Simulation summary

hexagonal Ta₂Co₁₂P₇ (P6̄) was studied in r²SCAN, where its mean atomic volume equals 11.1 Å^3/atom.
Within HSE06, triclinic Mg₃ZnGa₂P₂N₈ (P1) is found to have a mean atomic volume of 10.9 Å^3/atom.
Within r²SCAN+rVV10, Ba2DyPaS6 (P21/c) is found to have a mean atomic volume of 27.5 Å^3/atom.
Within r²SCAN+rVV10, tetragonal In₄Te (I4/m) is found to have a mean atomic volume of 27.5 Å^3/atom.
Y2Rh3GaSi4 (P-4m2) was studied in r²SCAN, where its mean atomic volume equals 16.7 Å^3/atom.
Within r²SCAN, orthorhombic Y₂SnGe (Amm2) (m/n superlattice, m = 1, n = 1) is found to have a mean atomic volume of 25.2 Å^3/atom.
rhombohedral KTaF₆ (R3̄m) was studied in r²SCAN, where its mean atomic volume equals 16.6 Å^3/atom.
orthorhombic ZrTiN₂O (Fmm2) was studied in MACE-MPA-0 (machine-learned potential), where its mean atomic volume equals 16.3 Å^3/atom.
As measured, Bi12GeO20 (I23) has a volume of 15.82 Å³/atom (diffraction). Within optB86b-vdW, cubic Bi₁₂GeO₂₀ (I23) is found to have a mean atomic volume of 15.9 Å^3/atom.
Within PBEsol, Ba5Mg (C2/m) is found to have a mean atomic volume of 51.4 Å^3/atom.
Within r²SCAN, monoclinic Zr₂TiNiPd₃As₄ (Pm) is found to have a mean atomic volume of 17.1 Å^3/atom.
hexagonal YbGa₂N₂ (P6₃/mmc) was studied in r²SCAN, where its mean atomic volume equals 13.3 Å^3/atom.
As measured, BaSm2PdO5 (P4/mbm) has a volume of 14.52 Å³/atom (diffraction). Within r²SCAN, orthorhombic BaSm₂PdO₅ (Pnma) is found to have a mean atomic volume of 15.1 Å^3/atom.
V2CGe (C2/m) was studied in SevenNet-0 (machine-learned potential) (remark: doubtful), where its mean atomic volume equals 12.0 Å^3/atom.
hexagonal Mn₁₀Sn₃Si₃ (P6̄2m) was studied in r²SCAN, where its mean atomic volume equals 15.1 Å^3/atom.
Experiment gives YAlO3 (P63/mmc) a volume of 12.34 Å³/atom (diffraction). rhombohedral YAlO₃ (R32) was studied in r²SCAN, where its mean atomic volume equals 11.4 Å^3/atom.
K2Ce2NpS6 (C2/m) was studied in r²SCAN+rVV10, where its mean atomic volume equals 29.6 Å^3/atom.
Ca3FeN3 (Cmcm) was studied in PET-OMat-S (machine-learned potential), where its mean atomic volume equals 15.4 Å^3/atom.
monoclinic Sc₂IrNi₂Pt (C2/m) was studied in r²SCAN, where its mean atomic volume equals 15.1 Å^3/atom.
monoclinic RbK₂GdF₆ (C2/m) was studied in r²SCAN, where its mean atomic volume equals 20.5 Å^3/atom.
EuIn2Sn (P4/mmm) was studied in r²SCAN, where its mean atomic volume equals 26.3 Å^3/atom.
tetragonal TiIn (P4/mmm) was studied in r²SCAN, where its mean atomic volume equals 19.4 Å^3/atom.
Within r²SCAN, tetragonal GaAl₄P₅ (I4̄) is found to have a mean atomic volume of 20.4 Å^3/atom.
A random alloy of ScV0.5P0.5O4 (I41/amd) was studied in r²SCAN, where its mean atomic volume equals 11.1 Å^3/atom.
orthorhombic ScSeS (Cmcm) was studied in r²SCAN+rVV10, where its mean atomic volume equals 21.8 Å^3/atom.
In the lab, Ti2Ga3 (P4/m) shows a volume of 15.84 Å³/atom (diffraction). tetragonal Ti₂Ga₃ (P4/m) (non-spin-polarized) was studied in r²SCAN, where its mean atomic volume equals 15.5 Å^3/atom.
hexagonal NaBrF₂ (P6₃/mmc) was studied in r²SCAN, where its mean atomic volume equals 18.1 Å^3/atom.
Within PET-OMAD-S+D3(BJ) (machine-learned potential), trigonal Ca₃Al₃Sn₂VO₁₄ (P321) is found to have a mean atomic volume of 12.0 Å^3/atom.
cubic AgZn₄Sn (F4̄3m) was studied in r²SCAN, where its mean atomic volume equals 16.9 Å^3/atom.
Within MACE-MPA-0 (machine-learned potential), stannite Cu₂CdSiTe₄ (biaxially strained by -1.5% in the (100) plane) is found to have a mean atomic volume of 28.7 Å^3/atom.
rhombohedral IrCo₄ (R3̄m) was studied in PET-OMat-S (machine-learned potential), where its mean atomic volume equals 11.9 Å^3/atom.
monoclinic BiInS₃ (Cm) was studied in LDA, where its mean atomic volume equals 22.8 Å^3/atom.